Simulation summary

Boltzmann equation in r2SCAN gives strontium lutetium oxide (SrLu₂O₄) (Cmcm) a relative coherence contribution to the lattice thermal conductivity at 300 K (r2SCAN) of 3.70 %, a ratio of maximum to minimum directional lattice thermal conductivity at 300 K from the Boltzmann transport equation with the r2SCAN functional of 1.96, a 300 K lattice thermal conductivity (LTC) in the lowest-κ direction from r2SCAN Boltzmann transport calculations of 6.34 W/mK, a mean relative phonon linewidth at 300 K (r2SCAN) of 1.9 % and a r2SCAN BTE lattice thermal conductivity at 300 K, averaged over x, y and z of 8.91 W/mK.
Boltzmann equation in r2SCAN predicts that beta-lithium gallate has a relative coherence contribution to the lattice thermal conductivity at 300 K (r2SCAN) of 0.95 %, a ratio of maximum to minimum directional lattice thermal conductivity at 300 K from the Boltzmann transport equation with the r2SCAN functional of 1.16, a 300 K lattice thermal conductivity (LTC) in the lowest-κ direction from r2SCAN Boltzmann transport calculations of 20.14 W/mK, a mean relative phonon linewidth at 300 K (r2SCAN) of 0.9 % and a r2SCAN BTE lattice thermal conductivity at 300 K, averaged over x, y and z of 21.79 W/mK. When it is measured, the thermal conductivity is 17 W/(m K) (single crystal, 295 K, 3-omega).